Static dielectric constant: calculated and measured

β-NaFeO2-type MgSiN2. Measurements give 10 (powder) and 9.5 (powder). Calculations give 8.3 with r²SCAN, 8.178 with r2SCAN+D3(BJ), 8.789 with GGA-PBE, 8.8 with GGA-PBEsol and 8.2 with r2SCANh.

rutile SnO2. Measurements give 13 (298 K). Calculations give 11 with PBE0, 11.1 with r²SCAN, 12.5 with GGA-PBEsol, 11 with HSE and 13 with GGA-PBE.

chalcopyrite ZnSnAs2. Experiment gives 15.6 (300 K). Calculations give 15.7 with r2SCAN+rVV10, 13.5 with HSE06+D3 and 15.7 with r²SCAN.

dolomite CaMg(CO3)2 (R-3). In the lab it is 6.8 (dolomite) and 8 (dolomite). Calculations give 7.799 with GGA-PBEsol, 8.61 with RPBE, 7.47 with r²SCAN, 7.41 with PBE0 and 8.1 with GGA-PBE.

antifluorite Na2O. Measurements give 15 (at 450 MHz). Calculations give 6.496 with r²SCAN, 6.66 with DFT-LDA, 7.571 with GGA-PBE, 7.262 with GGA-PBEsol and 6 with r2SCAN0.

Be3Al2Si6O18 beryl. In the lab it is 6.75 (beryl) and 6.31 (beryl, at about 100 Hz, electrostatic force method). Calculations give 5.25 with HSE, 5.26 with PBE0, 5.41 with DFT-LDA, 5.52 with GGA-PBEsol and 5.72 with RPBE.

Li2SiO3 (Cmc21). Measurements give 6.7 (1 kHz to 10 MHz). Calculations give 6.045 with r²SCAN, 6.046 with DFT-LDA, 6.2 with PBE0, 6.2 with HSE and 6.288 with GGA-PBEsol.